Simulation summary

According to r2SCAN+rVV10, Fe2ZrS7 (iron zirconium sulfide) [Pmn21] has a density of 4.30 g/cm³, an energy above competing phases of 44 meV/atom and a cohesive energy of 4.61 eV/atom. At the DFT-r2SCAN level, Sc6In2N (scandium indium nitride) [Fm-3m] shows a colour CIELAB (L*) of 73, a colour CIELAB (a*) of 9, a colour CIELAB (b*) of -1 and a colour CIELAB (C*) of 9. At the rev-vdW-DF2 level, gamma-nitrogen (N) shows an energy relative to the P63/mmc structure of -9.60 meV/atom. According to DFT-r2SCAN, intermetallic Sc3PdAl3Sn2 [P-62m] has a shear modulus of 52.4 GPa, a Young's modulus of 132 GPa, a Poisson ratio of 0.26, a density of 5.27 g/cm³, a hydrostatic bulk modulus of 92.4 GPa and a universal anisotropy index of 0.41. At the r2SCAN+SOC level, PbNb3S6 (lead niobium sulfide) [P63/mcm] (remark: The undoped crystal's own electrons and holes change the coefficient by 10 μV/K or more up to 10²¹ per cm³ at 300 K, up to 10²¹ at 600 K and up to 10²¹ at 900 K, and the second set's often at heavier doping and lower temperature too. Those values hang on the overlap, and on giving electrons and holes the same relaxation time. r2SCAN can close a real gap. HSE06 gives these bands no gap) shows a undoped Seebeck coefficient (a, 300 K) of 14 μV/K, a undoped Seebeck coefficient (a, 600 K) of 29 μV/K, a undoped Seebeck coefficient (a, 900 K) of 40 μV/K, a undoped Seebeck coefficient (c, 300 K) of 16 μV/K, a undoped Seebeck coefficient (c, 600 K) of 33 μV/K and a undoped Seebeck coefficient (c, 900 K) of 57 μV/K. According to r2SCAN+SOC, BaMoON2 [C2221] (remark: The undoped crystal's own electrons and holes change the coefficient by 10 μV/K or more up to 10¹⁸ per cm³ at 900 K, and the second set's often at heavier doping and lower temperature too. Those values hang on the gap, and on giving electrons and holes the same relaxation time. r2SCAN usually makes a gap too narrow. HSE06 gives these bands a gap of 1.85 eV) has a undoped conductivity over relaxation time (600 K) of 5.4e-05 ×10¹⁸ per Ω m s and a undoped conductivity over relaxation time (900 K) of 0.0052 ×10¹⁸ per Ω m s. At the r2SCAN with HSE06 band edges level, a Tb-on-Pd substitution in ZnPdF6 (zinc palladium fluoride) [R-3] (remark: further charges may be stable) shows a zero phonon line (electron capture at charge 0) of 2.73 eV, a relaxation energy (electron capture at charge 0) of 1.20 eV, a mean phonon energy (electron capture at charge 0) of 31 meV, a lower bound on the Huang Rhys factor (electron capture at charge 0) of 38.4, a classical barrier to nonradiative capture (electron capture at charge 0) of 0.49 eV and an emission peak if radiative (electron capture at charge 0) of 1.54 eV. At the HSE06+SOC level, Mg2ZnP2 (magnesium zinc phosphide) [P3m1] shows a undoped Seebeck coefficient (900 K) of -450 μV/K. According to DFT-r2SCAN, TbMoO4Cl [C2/m] has a lattice thermal conductivity in its best direction at 300 K by the Boltzmann equation in r2SCAN of 2.41 W/(m K). At the DFT-r2SCAN level, the 237Np Mössbauer spectrum of Np2Sb (neptunium antimonide) [P63/mmc] shows an isomer shift against NpAl2 (Np) of 10 mm/s. According to r2SCAN with HSE06 band edges, a F-on-O substitution in CrVO4-type InPO4 (site 8f at 0 0.25 0.06) (remark: further charges may be stable) has an emission width at 300 K (hole capture at charge 0) of 0.81 eV. At the DFT-r2SCAN level, intermetallic Ti8Al3 [C2/m] shows a log moment slope with log volume of 3.89 and a hydrostatic bulk modulus of 110 GPa. At the DFT-r2SCAN level, intermetallic WMo [P-1] shows a resistivity times mean free path along worst axis of 8.61 ×10⁻¹⁶ Ω m². At the r2SCAN with HSE06 band edges level, a N-on-O substitution in BiScO3 (bismuth scandium oxide) [R3c] (remark: further charges may be stable) shows a transition level above valence band (+3/0) of 1.22 eV, a transition level below conduction band (+3/0) of 3.07 eV, a transition level above valence band (0/-1) of 1.35 eV and a transition level below conduction band (0/-1) of 2.94 eV. At the DFT-r2SCAN level, ScCuAgGa [F-43m] shows an electrons per atom (filled shells, Ga 4s) of 1.3, a band centre from the Fermi level (filled shells, Ga 4s) of -6.89 eV, an electrons per atom (filled shells, Ga 4p) of 2.9 and a band centre from the Fermi level (filled shells, Ga 4p) of -2.91 eV. At the r2SCAN+rVV10 level, C13H16Cl3NO7 [P-1] shows an electrons per atom (filled shells, N 2p) of 3.7, a band centre from the valence band top (filled shells, N 2p) of -4.99 eV, an electrons per atom (filled shells, Cl 3p) of 5.0 and a band centre from the valence band top (filled shells, Cl 3p) of -2.71 eV. According to DFT-r2SCAN, 3R beta-CuSCN [R3m] has a largest Pockels coefficient of 2.26 pm/V, a largest n3r of 35.3 pm/V and a largest n3r over the permittivity along the field of 5.53 pm/V. At the r2SCAN+rVV10 level, TmInSnCl6 [P312] shows a hole mass (in the ab plane) of 1.3 m_e and a hole mass (along c) of 3.7 m_e. According to PBEsol+DMFT, inverse Heusler Mn2CoGe [F-43m] (-2.25% biaxial strain in the (001) plane) has a largest lasting moment of a d shell in the paramagnet of 2.707 μB and a largest instantaneous moment of a d shell of 3.048 μB. At the DD-RSH-CAM level, a Mn-on-Te substitution in Te2SeO7 [Pmn21] shows a transition level above valence band (-2/-3) of 5.70 eV and a transition level below conduction band (-2/-3) of 0.16 eV. At the PET-OMAD-S+D3(BJ) (machine-learned potential) level, KSrP [P4/nmm] shows a lowest optical phonon at the zone centre (negative if imaginary) of 32.12 cm⁻¹. According to DFT-r2SCAN, Sc2ZrCuO [P4/mmm] has a field gradient Vzz (Sc) of 2.20 ×10²¹ V/m², a field gradient's asymmetry (Sc) of 0.75, a quadrupole coupling size (Sc) of 11.7 MHz, a highest NQR line (Sc) of 2.36 MHz, a field gradient Vzz (Zr) of -2.23 ×10²¹ V/m² and a field gradient's asymmetry (Zr) of 0.00. In the lab, PdBi2 (I4/mmm) shows a Debye temperature of 136 K (calorimetric, low-temperature specific heat). According to DFT-r2SCAN, α-PdBi2 [C2/m] (remark: metallic, and in good metals electrons carry most of the heat) has an electronic thermal conductivity by Wiedemann Franz at 300 K of 25 W/(m K), a bulk over shear modulus of 2.88, a longitudinal sound speed of 2.74 km/s, a transverse sound speed of 1.33 km/s, a mean sound speed of 1.50 km/s, a Debye temperature of 151 K and a minimum lattice thermal conductivity of 0.35 W/(m K). Measurements on YAl3(BO3)4 (R32) find a volume of 9.03 Å³/atom (diffraction). At the DFT-r2SCAN level, YAB (YAl3(BO3)4) shows a volume of 9.0 Å³ per atom.